Calculated properties

With BEEF-vdW, we obtain for KMgRhCl$_6$ (P312, #149) a c$_{33}$ of 21.69 GPa, a c$_{44}$ of 9.22 GPa, a Voigt-Reuss-Hill Poisson ratio ν$_{VRH}$ of 0.292, a v$_L$ (polycrystal) of 3.716 km s⁻¹, a S-wave velocity of the polycrystalline material of 2.015 km s⁻¹ and a Debye temperature from elastic wave velocities of 222.1 K.
With PBEsol, we obtain for Ni2CuIn (P4/mmm) a c$_{33}$ of 214.5 GPa, a c$_{44}$ of 105.7 GPa, a Voigt-Reuss-Hill Poisson ratio ν$_{VRH}$ of 0.311, a v$_L$ (polycrystal) of 5.190 km s⁻¹, a S-wave velocity of the polycrystalline material of 2.715 km s⁻¹ and a Debye temperature from elastic wave velocities of 386.8 K.
Calculations on Pb5Ge3O11 (P3) with LDA yield a c$_{33}$ of 100 GPa, a c$_{44}$ of 21.1 GPa and a c$_{66}$ of 21.6 GPa. Measurements on Pb5Ge3O11 (P3) find a C33 of 94.2 GPa (298 K, ultrasonic), a C44 of 22.4 GPa (298 K, ultrasonic pulse superposition) and a C66 of 21.3 GPa (298 K, ultrasonic pulse superposition).
With PBEsol, we obtain for Cu$_8$Ag (I4/mmm, #139) a c$_{33}$ of 197.8 GPa, a c$_{44}$ of 82.81 GPa, a Voigt-Reuss-Hill Poisson ratio ν$_{VRH}$ of 0.349, a v$_L$ (polycrystal) of 4.945 km s⁻¹, a S-wave velocity of the polycrystalline material of 2.381 km s⁻¹ and a Debye temperature from elastic wave velocities of 348.6 K.
Calculations on MgGa$_2$Se$_4$ (P$\bar{4}$2m, #111) with PBEsol yield a c$_{33}$ of 50.68 GPa, a c$_{44}$ of 21.99 GPa, a Voigt-Reuss-Hill Poisson ratio ν$_{VRH}$ of 0.292, a v$_L$ (polycrystal) of 3.816 km s⁻¹, a S-wave velocity of the polycrystalline material of 2.069 km s⁻¹ and a Debye temperature from elastic wave velocities of 235.6 K.
With PBEsol, we obtain for CaIrCoSi$_2$ (I$\bar{4}$m2, #119) a c$_{33}$ of 219.5 GPa, a c$_{44}$ of 87.04 GPa, an intraband plasma frequency ω$_p$ (isotropic average) of 4.235 eV, a bare in-plane plasma frequency ω$_p$,ab of 3.844 eV, a ħω_p,c of 4.924 eV and a (ρλ)_avg over directions of 15.80 10⁻¹⁶ Ω m².